First-principles data

| compound | symmetry | case | theory | result | lab value |
|---|---|---|---|---|---|
| hexagonal LuCuO2 | P6_3/mmc | absolute temperature 600 K | r2SCAN | lattice thermal conductivity (a) 8.5 W/(m K); lattice thermal conductivity (b) 8.5 W/(m K); lattice thermal conductivity (c) 9.5 W/(m K) | - |
| orthorhombic strontium orthosilicate (Sr2SiO4) | Fddd | absolute temperature 600 K | r2SCAN | lattice thermal conductivity (a) 2.1 W/(m K); lattice thermal conductivity (b) 2.9 W/(m K); lattice thermal conductivity (c) 2.2 W/(m K) | - |
| triclinic CuRuF6 | P-1 | absolute temperature 600 K | r2SCAN | lattice thermal conductivity (a) 2.9 W/(m K); lattice thermal conductivity (b) 2.2 W/(m K); lattice thermal conductivity (c) 3.9 W/(m K) | - |
| orthorhombic germanium monoselenide | - | absolute temperature 300 K | r²SCAN+rVV10 | lattice thermal conductivity (a) 1.4 W/(m K); lattice thermal conductivity (b) 9.0 W/(m K); lattice thermal conductivity (c) 3.7 W/(m K) | thermal conductivity 1.8 W/(m K) (polycrystal, 300 K), thermal conductivity 2.2 W/(m K) (polycrystal, 300 K) |
| Rh2O3(III)-type indium(III) oxide | - | absolute temperature 300 K | r2SCAN | lattice thermal conductivity (a) 11 W/(m K); lattice thermal conductivity (b) 8.7 W/(m K); lattice thermal conductivity (c) 9.2 W/(m K) | In2O3 (Ia-3): thermal conductivity 13.1 W/(m K) (300 K); In2O3 (cubic, Ia-3): thermal conductivity 13.09 W/(m K) (single crystal, 298 K) |
| monoclinic VAs2O7 | P2_1 | absolute temperature 600 K | r²SCAN+U | lattice thermal conductivity 1.7 W/(m K); isotopically pure lattice thermal conductivity 1.7 W/(m K); lattice thermal conductivity in 100 nm grains 1.5 W/(m K); lattice thermal diffusivity 0.61 mm²/s; isochoric heat capacity 2.70 MJ/(m³ K); heat capacity weighted anharmonic linewidth percent of frequency 5.2 | - |
| monoclinic Ba2SrGa2As4 | C2/m | absolute temperature 600 K | r²SCAN+rVV10 | lattice thermal conductivity 0.96 W/(m K); isotopically pure lattice thermal conductivity 0.97 W/(m K); lattice thermal conductivity in 100 nm grains 0.83 W/(m K); lattice thermal diffusivity 0.66 mm²/s; isochoric heat capacity 1.47 MJ/(m³ K); heat capacity weighted anharmonic linewidth percent of frequency 4.2 | - |
| rhombohedral SrNi2(AsO4)2 | R-3 | absolute temperature 300 K | r²SCAN+U | lattice thermal conductivity (a) 2.0 W/(m K); lattice thermal conductivity (b) 2.0 W/(m K); lattice thermal conductivity (c) 1.2 W/(m K) | - |
| monoclinic K2Sb4S7 | C2/c | absolute temperature 300 K | r²SCAN+rVV10 | lattice thermal conductivity 0.66 W/(m K); isotopically pure lattice thermal conductivity 0.66 W/(m K); lattice thermal conductivity in 100 nm grains 0.58 W/(m K); lattice thermal diffusivity 0.46 mm²/s; isochoric heat capacity 1.44 MJ/(m³ K); heat capacity weighted anharmonic linewidth percent of frequency 4.9 | - |
| rhombohedral CdGaPS | R3m | absolute temperature 300 K | r2SCAN | lattice thermal conductivity (a) 20 W/(m K); lattice thermal conductivity (b) 20 W/(m K); lattice thermal conductivity (c) 16 W/(m K) | - |
| tetragonal Sr3MnTiO7 | I4mm | absolute temperature 600 K | r²SCAN+U | lattice thermal conductivity (a) 3.9 W/(m K); lattice thermal conductivity (b) 3.9 W/(m K); lattice thermal conductivity (c) 2.1 W/(m K) | - |
| orthorhombic CuGaTeSe | I2_12_12_1 | absolute temperature 300 K | r²SCAN+rVV10 | lattice thermal conductivity (a) 7.5 W/(m K); lattice thermal conductivity (b) 7.8 W/(m K); lattice thermal conductivity (c) 8.0 W/(m K) | - |
| monoclinic Sr2SnO(PO4)2 | C2/c | absolute temperature 300 K | r2SCAN | lattice thermal conductivity (a) 2.0 W/(m K); lattice thermal conductivity (b) 1.5 W/(m K); lattice thermal conductivity (c) 1.8 W/(m K) | - |
| tetragonal CdZnS2 | P-4m2 | absolute temperature 600 K | r2SCAN | lattice thermal conductivity 5.7 W/(m K); isotopically pure lattice thermal conductivity 5.8 W/(m K); lattice thermal conductivity in 100 nm grains 3.3 W/(m K); lattice thermal diffusivity 3.1 mm²/s; isochoric heat capacity 1.82 MJ/(m³ K); heat capacity weighted anharmonic linewidth percent of frequency 2.8 | - |
| orthorhombic CaNbO3 | - | absolute temperature 600 K | r2SCAN | lattice thermal conductivity 3.0 W/(m K); isotopically pure lattice thermal conductivity 3.1 W/(m K); lattice thermal conductivity in 100 nm grains 2.7 W/(m K); lattice thermal diffusivity 0.96 mm²/s; isochoric heat capacity 3.19 MJ/(m³ K); heat capacity weighted anharmonic linewidth percent of frequency 4.9 | - |
| monoclinic BaRh(PO4)2 | C2/m | absolute temperature 300 K | r2SCAN | lattice thermal conductivity (a) 2.5 W/(m K); lattice thermal conductivity (b) 3.6 W/(m K); lattice thermal conductivity (c) 1.6 W/(m K) | - |